Calculated properties

We ran PBE on Na2LiNiH6 (Fm-3m) and found that its density is 2.16 g/cm³, its energy above competing phases is 39 meV/atom, its cohesive energy is 2.39 eV/atom and its states at Fermi level is 0.27 per eV per atom. When InPd3 (#51) is calculated with LDA, the formation energy is -0.47 eV per atom. In the lab, InPd3 (I4/mmm) shows a formation enthalpy of -212.6 kJ/mol, or -0.5509 eV/atom (powder, 320 K, liquid-tin solution calorimetry). We ran RPBE on the (100) surface of YCoGe3 (I4mm) and found that its adsorption energy of H by RPBE is -0.16 eV. We ran HSE06 on LiBeAsO3 (P21) and found that its net magnetic moment is 0.00 μB per atom. When PbBaRa (#62) is calculated with r2SCAN+rVV10, the shear modulus is 11.7 GPa and the Young's modulus is 29.6 GPa. When kotulskite (PdTe) (P63/mmc) (-1.5% biaxial strain in the (0001) plane) is calculated with PBEsol, the lattice constant a is 4.097 Å, the lattice constant c is 5.703 Å, the density is 9.373 g/cm³, the mean distance to the nearest neighbour is 2.762 Å, the shortest distance from Te to its first shell of neighbours is 2.762 Å and the longest distance from Te to its first shell of neighbours is 2.762 Å. In experiments on unstrained PdTe (NiAs type, P63/mmc), a = 4.13, c = 5.66 Å. In experiments on unstrained PdTe (kotulskite, nickeline type, P63/mmc), the density is 9.18 g/cm³. When ω-titanium is calculated with PBEsol, the lowest optical phonon at the zone centre (negative if imaginary) is 139.1 cm⁻¹, the resistivity from phonons at 300 K (in the basal plane) is 51.08 μΩ cm, the resistivity from phonons at 300 K (along c) is 50.26 μΩ cm, the electron-phonon coupling constant λ is 0.470 and the electrons' mean free path at 300 K is 3.213 nm. Measurements on Ti (P63/mmc) find an electron–phonon coupling constant of 0.38 (by McMillan's formula, from Tc and Debye temperature, mu* = 0.13). Measurements on Ti (hexagonal, P63/mmc) find a resistivity of 48 μΩ cm (single crystal, along c, 298 K). Measurements on Ti (α, hexagonal close-packed, P63/mmc) find a resistivity of 45.35 μΩ cm (single crystal, in the basal plane, 298 K). We ran r2SCAN's bands with HSE06's correction to the gap (without spin-orbit coupling) on GaInO3 (#160) (temperature: 300, carriers: electrons, doping: 19) and found that its calculated band gap of the bands used is 3.15 eV. When SiBiPo3 (R-3) is calculated with HSE06, the calculated least direct gap is 0.19 eV. When Ni6PtMn (#123) (keeping the MnCoNi6 lattice) is calculated with vdW-DF-C09, the calculated band gap is 0.00 eV. We ran r²SCAN on VLaSr2O6 (#36) (ISPIN = 1) and found that its density is 4.67 g/cm³ and its cohesive energy is 6.17 eV/atom. When AgCs3Cl2 (#123) is calculated with r²SCAN, the density is 4.21 g/cm³, the energy above competing phases is 46 meV/atom and the cohesive energy is 2.71 eV/atom. When TiPdSr2O6 (#12) is calculated with PBEsol, the density is 5.99 g/cm³. We ran r2SCAN+rVV10, from the optical spectrum on BaAs (#225) and found that its plasma energy of the free electrons is 3.16 eV. We ran PBEsol on a sheet of H2CdO2 (+2% biaxial strain in its plane) and found that its lowest optical phonon at the zone centre (negative if imaginary) is 212.4 cm⁻¹. We ran r²SCAN on α-Al4SiC4 and found that its density is 3.03 g/cm³, its energy above competing phases is 149 meV/atom and its cohesive energy is 5.59 eV/atom. In experiments on it, the density is 3.03 g/cm³ (hexagonal). We ran PBE on zinc-blende AlP (F-43m) and found that its calculated smallest direct gap is 3.093 eV. Experimentally, it has a smallest direct gap of 3.62 eV (experimental value from Madelung's handbook). When silver hexachlororhenate (#87) is calculated with r2SCAN+rVV10, the volume is 25.6 Å³ per atom. In the lab, Ag2ReCl6 (R-3) shows a volume of 23.19 Å³/atom (293 K, diffraction). We ran HSE06 on Be2Tl2NaCsF8 (#164) and found that its volume is 16.3 Å³ per atom. When In2LiSbS2 (#119) is calculated with r²SCAN, the volume is 26.5 Å³ per atom. We ran PBEsol on L12 scandium trialuminide (ε_biax = +2.4% in the (111) plane, all other strains zero) and found that its resistivity at 300 K is 8.3 μΩ cm. We ran WC+SOC on zinc-blende CdTe (F-43m) and found that its calculated band gap is 0.32 eV. In experiments on CdTe (F-43m), the band gap is 1.43 eV (zincblende, 298 K). We ran r2SCAN, of the electrons alone on LaAgOS (#129) and found that its birefringence is 0.077 and its refractive index is 2.509. We ran PBEsol on ThAsSe (#129) (wavelength: 555, thickness: 200) and found that its least plasma energy over polarisations is 1.46 eV, its ratio of the second-greatest to the greatest of the three principal plasma energies is 1, its reflectance at 555 nm is 31 %, its plasmonic quality −ε1/ε2 at 555 nm is 0.00, its lightness L* is 64 and its redness a* is 3.